Simulation summary

Q: What does r2SCAN+U shifted to the HSE06 gap give for Cr1 F6 Ti1 [P-1, no. 2]?
A: The principal refractive index at 589 nm (axis close to the bc-plane normal) is 1.60, the principal refractive index at 589 nm (38° from b) is 1.67 and the principal index of refraction at λ = 589 nm with vibration direction 38° from c is 1.77.

Q: What does PBEsol give for Ni1 Pt1 Ru1 W1 [I-4m2, no. 119]?
A: The min. optical phonon freq. at Γ (imag. as negative) is 134.5 1/cm, the ab-plane electron-phonon resistivity at room temperature is 22.07 uOhm cm, the c-axis ρ<sub>e</sub>-ph at room temperature is 16.11 uOhm cm, the λ is 0.343 and the electron mean free path λ (300 K) is 5.563 nm.

Q: What does r²SCAN give for Ga3 Pt2 Ru1 Sc3 [P-62m, no. 189]?
A: The bare Drude plasma energy is 3.24 eV, the minimum Drude plasma frequency over polarization directions is 2.65 eV, the lowest plasmon energy is 14.51 eV, the solar absorptance α<sub>s</sub> (opaque) is 47 %, the daylight transmission at 10 nm thickness is 30 % and the width of the photon-energy range with hyperbolic dispersion is 0.00 eV.

Q: What does r2SCAN+SOC give for Mn2 Sn1 Ti2 [Cmmm, no. 65]?
A: The m<sub>orb</sub>(Ti) for M ∥ b is -0.015 μ_B and the orbital moment of Sn for a-axis magnetisation is 0.000 μ_B.

Measurements on PtSi (Pnma) find a volume of 14.79 Å³/atom (diffraction).
Q: What does vdW-DF3-opt2 give for platinum monosilicide [C2/m, no. 12]?
A: The volume per atom is 16.3 Å³/atom.

Q: What does r²SCAN give for Co1 Pt3 [P6<sub>3</sub>/mmc, no. 194]?
A: The formation energy per atom is -0.05 eV atom⁻¹.

Q: What does r2SCAN+D3(BJ) give for the (11-20) facet of Ba2 Cu1 Li1 P2 [P-6m2, no. 187] (film thickness 4.3 Å)?
A: The surface ionisation energy is 2.11 eV.

Q: What does r2SCAN+rVV10 shifted to the HSE06 gap give for Ag1 Br6 Na1 Sn1 [P312, no. 149]?
A: The long-wavelength index of refraction is 1.96, the high-frequency dielectric constant ε<sub>∞</sub> is 3.85, the refractive index n (λ = 589 nm) is 2.06, the birefringence in the long-wavelength limit is 0.034, the 589 nm birefringence is 0.053 and the direct optical absorption onset E<sub>onset</sub> at 1 μm⁻¹ is 2.36 eV.

Task: estimate the r2SCAN shifted to the HSE06 gap result for Ag1 F6 Pd1 Zn1 [C2/c, no. 15].
Answer: calculated energy difference ΔE (absorption onset minus band gap) 0.06 eV, direct optical absorption onset E<sub>onset</sub> at 10 μm⁻¹ 2.01 eV, α<sub>dir</sub>(589 nm) 25 per μm and ideal solar cell efficiency η (thickness L = 0.5 μm, direct absorption) 25.4 %

Task: estimate the HSE06 with r2SCAN's spin-orbit shift result for a bilayer with InOBr on top of PdSe<sub>2</sub>.
Answer: calculated band gap of PdSe<sub>2</sub> 2.25 eV and calculated band gap of InOBr 3.65 eV

Task: estimate the r2SCAN+rVV10 result for C<sub>11</sub>H<sub>9</sub>F<sub>2</sub>N<sub>3</sub>O [P-1, no. 2].
Answer: shortest C–H distance 1.08 Å, shortest C–O distance 1.22 Å, shortest C–N distance 1.32 Å, shortest C–F distance 1.35 Å and nearest-neighbour C–C distance 1.38 Å

Task: estimate the r²SCAN result for CaMg11Al [C2/m].
Answer: formation energy per atom -0.03 eV atom⁻¹

Task: estimate the HSE06 result for O8 Po3 Ti1 [Ia-3, no. 206].
Answer: volume per atom 13.4 Å³/atom

Q: What does r²SCAN give for BaMgAl [C2/m]?
A: The N_5d(E<sub>F</sub>) of Ba in states/(eV·Ba atom) is 0.86 and the N_3p(E<sub>F</sub>) of Al in states/(eV·Al atom) is 0.65.

Q: What does HSE06+SOC give for Ag2 Ba1 S3 Se1 Si1 [P1, no. 1]?
A: The σ/τ at zero doping and T = 900 K is 4.5e-05 ×10¹⁸ per Ω m s.

Q: What does r²SCAN give for Al1 Pd2 Sc2 [C2/c, no. 15]?
A: The N(E<sub>F</sub>) is 0.59 per eV per atom.